Q: What does DFT (r2SCAN) give for NbCoZn in P-62m?
A: The real permittivity ε′ at 633 nm is 4.4 and the Im(ε) at 633 nm is 35.

Q: What does r2SCAN + SOC give for conduction electrons in monazite-type strontium selenate?
A: The Seebeck coefficient α for a doping density of 1e+18/cm³ at 300 K is -415 μV/K, the Seebeck coefficient α for a doping density of 1e+19/cm³ at 300 K is -223 μV/K and the Seebeck coefficient α for a doping density of 1e+20/cm³ at 300 K is -75 μV/K.

Q: What does DFT (r2SCAN) give for Co2Pd3Pt in C2/m, no. 12?
A: The Co–Pd nearest-neighbor distance is 2.52 Å and the Co–Pt nearest-neighbor distance is 2.55 Å.

Task: estimate the hybrid DFT (HSE06) result for Na2TlCl3 in Immm, no. 71.
Answer: calculated energy band gap 4.22 eV

Q: What does r2SCAN+rVV10 give for C18H15N3O in P21?
A: The energy above the hull (EAH) is 279 meV/atom, the cohesive energy per atom is 5.13 eV per atom and the crystallographic density Dx is 1.38 g/cm3.

Q: What does strained cells' levels (r2SCAN, without spin-orbit coupling) give for SrNb2O4 in Pbcm, no. 57?
A: The hole deformation potential is 3.6 eV.

Task: estimate the HSEsol result for K3SmGa3B12S12I in P6_322, no. 182 (remark: 4f levels left out).
Answer: calculated energy band gap 3.40 eV
Experiment gives K3SmGa3B12S12I (P6322) an optical gap of 2.35 eV (diffuse reflectance).

Task: estimate the r2SCAN with HSE06 band edges result for the Zn_{i} defect in 15R-zinc sulphide in R3m, no. 160.
Answer: 0–0 transition energy for hole capture starting from charge state +1 2.25 eV, relaxation energy for hole capture in charge state +1 0.85 eV, emission peak energy for radiative hole capture in charge state +1 1.40 eV and PL FWHM (300 K, hole capture, initial charge +1) 0.51 eV

Q: What does hybrid DFT (HSE06) give for wurtzite ZnTe in P63mc (-1.5% biaxial strain in the (11-20) plane)?
A: The mean atomic volume is 28.5 A^3/atom.
As measured, unstrained ZnTe (P63mc) has a volume of 27.59 Å³/atom (diffraction).

Q: What does r2SCAN + SOC give for C3H2KN5O5 in P2_1/c, no. 14?
A: The r2SCAN+SOC band gap is 2.16 eV.

Q: What does DFT (r2SCAN) give for Al4Ta3NbO16 in C2?
A: The E_form is -3.18 eV per atom.

Q: What does r2SCAN+rVV10 give for uranium nitride bromide in P4/nmm, no. 129?
A: The principal component of the electric field gradient at the nitrogen site is 0.45 ×10²¹ V/m², the quadrupole asymmetry parameter for nitrogen is 0.19, the magnitude of CQ(N) is 0.224 MHz, the max. NQR freq. (N) is 0.178 MHz, the principal component of the electric field gradient at the bromine site is -4.14 ×10²¹ V/m² and the quadrupole asymmetry parameter for bromine is 0.00.

Q: What does hybrid DFT (HSE06) give for Zn2GeSiAs4 in I-4, no. 82?
A: The calculated energy band gap is 1.41 eV.

Q: What does r2SCAN shifted to the HSE06 gap give for K2RhAgH6 in P-3m1, no. 164?
A: The no(589 nm) is 1.86 and the index of refraction along c at a wavelength of 589 nm is 2.24.

Q: What does DFT (r2SCAN) give for Li4Cu3Mn3Sn2O16 in Cm, no. 8?
A: The bulk modulus B0 is 155 GPa.

Q: What does DFT (r2SCAN) give for Zr5PdBi3 in P6_3/mcm, no. 193?
A: The Fermi-level DOS projected onto Zr 4d orbitals (per eV per Zr atom) is 0.89, the Fermi-level DOS projected onto Pd 4d orbitals (per eV per Pd atom) is 0.28, the Fermi-level DOS projected onto Bi 6s orbitals (per eV per Bi atom) is 0.012 and the Fermi-level DOS projected onto Bi 6p orbitals (per eV per Bi atom) is 0.091.